Computed values

| Compound | Space group | Functional | Mean linear thermal expansion coefficient at 300 K [10⁻⁶/K] | Mean Grüneisen parameter at 300 K | Heat capacity at constant pressure at 300 K [J/(mol K)] | Entropy at 298.15 K [J/(mol K)] | experimental value |
|---|---|---|---|---|---|---|---|
| CsCl-type HgLa | Pm-3m | GGA-PBEsol | 12.62 | 1.478 | 51.96 | 114.68 | - |
| wulfenite (MoPbO4) | - | PET-OMAD-S (machine-learned potential) | 16.31 | 1.512 | 121.50 | 162.96 | linear thermal expansion coefficient = 18.7 10⁻⁶/K (powder, 298 to 1173 K, high-temperature X-ray diffraction), Grüneisen parameter = 1.362 (298 K, Hill average from single-crystal elastic constants, ultrasonic pulse), heat capacity = 119.7 J/(mol K) (298.15 K), standard entropy = 166.1 J/(mol K) (298.15 K, evaluated compilation) |
| B2 RuAl | Pm-3m | GGA-PBEsol | 7.826 | 1.820 | 45.86 | 50.96 | - |
| AlB2-type YB2 | P6/mmm | GGA-PBEsol | 5.873 | 1.198 | 54.69 | 45.69 | linear thermal expansion coefficient = 8.5 10⁻⁶/K (along c, 300 to 900 K) |
| rocksalt CsCl | Fm-3m | DFT-LDA | 26.20 | 1.440 | 50.72 | 100.08 | CsCl (CsCl type, Pm-3m): Grüneisen parameter = 2.03 (298 K); CsCl (Pm-3m): linear thermal expansion coefficient = 53 10⁻⁶/K, heat capacity = 53 J/(mol K) (298 K), standard entropy = 101.17 J/(mol K) (298 K) |
| CsCl-type OsZr | - | GGA-PBEsol | 5.631 | 1.678 | 47.80 | 65.38 | - |
| bcc W | - | GGA-PBEsol | 4.344 | 1.668 | 24.21 | 32.96 | linear thermal expansion coefficient = 4.3 10⁻⁶/K (fibre), Grüneisen parameter = 1.62 (bcc, 298 K, from expansion, compressibility and heat capacity), heat capacity = 23.9 J/(mol K) (298 K), standard entropy = 32.6 J/(mol K) (298.15 K, evaluated compilation) |
| Ga3BAs4 | P-43m | PET-OMAD-S (machine-learned potential) | 7.881 | 0.967 | 179.84 | 239.12 | - |